Compound, Space group, Functional, Result, experimental value
MoNbSrKO6, "Fddd, No. 70", r2SCAN, shear modulus 110 GPa; Young's modulus 277 GPa, -
Cu4NbTi, "Immm, No. 71", r2SCAN, shear modulus 75.6 GPa; Young's modulus 197 GPa; Poisson ratio 0.30; density 8.26 g/cm³; hydrostatic bulk modulus 166 GPa; universal anisotropy index 0.46, -
InSiSe, "R-3m, No. 166", r2SCAN+rVV10, shear modulus 22.0 GPa; Young's modulus 55.1 GPa; Poisson ratio 0.25; density 4.69 g/cm³; hydrostatic bulk modulus 33.6 GPa; universal anisotropy index 1.6, -
AuAg3Sr4, "Pmm2, No. 25", r2SCAN, shear modulus 15.7 GPa; Young's modulus 40.6 GPa; Poisson ratio 0.29; density 5.83 g/cm³; hydrostatic bulk modulus 32.6 GPa; universal anisotropy index 0.23, -
RuB2 (ruthenium diboride), "P6/mmm, No. 191", r2SCAN, shear modulus 57 GPa; Young's modulus 162 GPa, "RuB2 (Pmmn): Young's modulus 366 GPa (polycrystal, nanoindentation)"
CuCaAsO4, "Imma, No. 74", r2SCAN, shear modulus 38.3 GPa; Young's modulus 101 GPa; Poisson ratio 0.31; density 4.50 g/cm³; hydrostatic bulk modulus 81.3 GPa; universal anisotropy index 0.91, -
CuRuSrGe2, "I-4m2, No. 119", r2SCAN, shear modulus 36.4 GPa; Young's modulus 93.2 GPa; Poisson ratio 0.28; density 6.94 g/cm³; hydrostatic bulk modulus 67.9 GPa; universal anisotropy index 2.1, -
ordered Sr0.5Ca0.5Ag, "Pmma, No. 51", r2SCAN, shear modulus 14.6 GPa; Young's modulus 38.3 GPa; Poisson ratio 0.31; density 4.87 g/cm³; hydrostatic bulk modulus 33.1 GPa; universal anisotropy index 0.49, -
RhFe3, "Fm-3m, No. 225", r2SCAN, shear modulus 87 GPa; Young's modulus 229 GPa, -
Chevrel-phase Mo6BaSe8, -, r2SCAN, shear modulus 13 GPa; Young's modulus 36 GPa, -
ZnPdY2, "P4/mmm, No. 123", r2SCAN, shear modulus 34.7 GPa; Young's modulus 90.9 GPa; Poisson ratio 0.31; density 6.60 g/cm³; hydrostatic bulk modulus 78.6 GPa; universal anisotropy index 0.06, -
TbLiGe, "P-62m, No. 189", r2SCAN, shear modulus 50.8 GPa; Young's modulus 120 GPa; Poisson ratio 0.19; density 6.43 g/cm³; hydrostatic bulk modulus 63.5 GPa; universal anisotropy index 0.24, -